Compound; Space group; Case; Functional; Computed band gap [eV]; experimental value
BiUO4; R-3m; -; HSE06; 2.24; -
SrSiN2; P-6m2, No. 187; -; optB88-vdW; 0.00; SrSiN2 (P21/c): band gap 4.2 eV (powder, diffuse reflectance)
zinc-blende InP; F-43m, No. 216; -; SCAN; 1.01; band gap 1.35 eV (sphalerite, at Γ)
U3ZrN4Te2; P4/mmm, No. 123; -; r²SCAN; 0.00; -
half-Heusler LiMgSb; -; -; HSE06; 1.67; -
Sc2TiNi2Si3; Cmcm, No. 63; -; PBE; 0.00; -
InGaAl2P4; Pm, No. 6; superlattice with 1/1 periodicity; HSE06@PBE; 2.06; -
MnNi2Be2; I4mm; -; r²SCAN+rVV10; 0.00; -
Ca6La6O3(BO3)8; Cm, No. 8; -; HSE06; 6.23; -
In2Ti2O5; C2/m; -; HSE06; 0.81; -
LiBiO2; Ibam, No. 72; -; HSE06; 3.22; -
Cs2GeI2Cl4; I4/mmm, No. 139; -; HSE06; 1.62; -